Calculated properties

WC gives AlBN2 [#156] a calculated direct gap E_g,dir of 4.986 eV.
GFN1-xTB (tight binding) predicts that anatase TiO2 [I41/amd] has a calculated direct gap E_g,dir of 1.775 eV. Experiment gives it a smallest direct gap of 3.98 eV (anatase, experiment quoted from earlier work).
PBE gives the (11-20) surface of ZnS [R3m] (7.7 Å film) a calculated direct gap E_g,dir of 2.535 eV. When bulk ZnS (zincblende, F-43m) is measured, the band gap is 3.8 eV (direct).
HSE06 gives SiGe [Pmma] (-1.5% biaxial strain in the (001) plane, other dimensions held) a calculated direct gap E_g,dir of 1.196 eV.
PBE predicts that ordered Sn0.5Ge0.5O2 [#88] has a calculated direct gap E_g,dir of 0.991 eV.
PBE predicts that ordered Sc0.75Ga0.25N [#139] has a calculated direct gap E_g,dir of 0.596 eV.
PW91 gives TiNiSn [F-43m] (on the lattice of HfNiSn) a calculated direct gap E_g,dir of 1.076 eV.
HSE06@PBE predicts that CsLuC2O6 [C2/c] (at 10 GPa) has a calculated direct gap E_g,dir of 6.722 eV.
PBEsol gives Sr2MgWO6 [I4/m] (+2% biaxial strain in the (001) plane) a calculated direct gap E_g,dir of 2.971 eV. In the lab, unstrained Sr2MgWO6 (I4/m) shows an optical gap of 3.6 eV (onset of absorption, approximate).
PBE gives perovskite KMgF3 [#221] (at 6 GPa) a calculated direct gap E_g,dir of 7.686 eV.
GW (G0W0@LDA) gives CaS [Fm-3m] (on the lattice of SrS) a calculated direct gap E_g,dir of 4.474 eV. Experiment gives unstrained CaS (phase not stated) a smallest direct gap of 5.34 eV (2 K, at X).
HSE06@PBE predicts that GaBP2 [#156] has a calculated direct gap E_g,dir of 1.847 eV.
GW (G0W0@PBEsol) gives ordered Sc0.5In0.5N [#123] (-1.5% uniaxial strain along [100]) a calculated direct gap E_g,dir of 1.437 eV.
PBEsol predicts that Pb2TiSnO6 [Pmm2] (+1.5% biaxial strain in the (001) plane, other dimensions held) has a calculated direct gap E_g,dir of 1.952 eV.
HSE06@PBE predicts that ordered Al1.5Ga0.5S3 [#146] (+0.75% uniaxial strain along [0001]) has a calculated direct gap E_g,dir of 2.952 eV.
GFN1-xTB (tight binding) gives InB5N6 [#189] (at 4 GPa) a calculated direct gap E_g,dir of 1.327 eV.